First-principles data

Compound	Space group	System	Method	Remark	Heat of formation [eV/atom]	observed
scandium aluminate (ScAlO₃)	No. 148	-	r²SCAN	-	-3.51	-
MgCr₂SnO₆	No. 146	-	GGA-PBEsol	-	-2.03	-
LaZrIn6	P4/mmm	-	r²SCAN	-	-0.45	-
NaMnGe2O6	C2/c	-	r²SCAN+U	-	-1.99	-
Zr₄C₃O	No. 221	-	GGA-PBEsol	-	-1.43	-
CaAgHgBr₅	No. 15	-	r²SCAN+rVV10	-	-1.08	-
AgInTe2	P-4m2	-	mBEEF	-	-0.38	AgInTe2 (I-42d): formation enthalpy = -115.1 kJ/mol, or -0.2982 eV/atom (powder, 298 K, solid-state EMF at 420-489 K)
cesium dinitramide (CsN₃O₄)	No. 29	-	r²SCAN	-	-0.46	CsN3O4 (phase not stated): formation enthalpy = -273.55 kJ/mol
W₂CoAl₃	No. 166	-	SevenNet-l3i5 (machine-learned potential)	-	-0.22	-
Ta0.233Ni0.767B	Cmcm	random alloy	r²SCAN	The cell didn't keep the structure that is given, since its atoms moved up to 1.1 Å from their sites, so its values are those of a distorted form	-0.28	-
Pt₄CuZn	No. 123	-	r²SCAN	-	-0.27	-
Mg₂NBr	No. 166	-	r²SCAN	-	-1.14	-
SrPt	No. 62	-	r²SCAN	-	-0.86	-
sulvanite Cu₃NbTe₄	No. 215	-	r²SCAN+rVV10	-	-0.33	-
Ce₄ZrO₁₀	No. 166	-	r²SCAN	-	-3.69	-
La3RuSn	Fmmm	-	GGA-PBEsol	-	-0.44	-
MgZr₂N	No. 166	-	r²SCAN	-	-0.97	-
Ti₄Ni₄In₂SbP	No. 82	-	PET-OMat-S+D3(BJ) (machine-learned potential)	-	-0.51	-
Y₅PtAu₂	No. 55	-	r²SCAN	-	-0.84	-
Sc₆MgPd₅	No. 71	-	r²SCAN	-	-0.75	-
Li₂Ni₃TeO₈	No. 12	-	r²SCAN+U	-	-1.44	-
Hf₂CuN	No. 63	-	r²SCAN	-	-1.05	-
Ba2CoPtN	P4/mmm	-	r²SCAN	-	-0.61	-
K₂Na₂HfTe₄	No. 21	-	HSE06	-	-1.06	-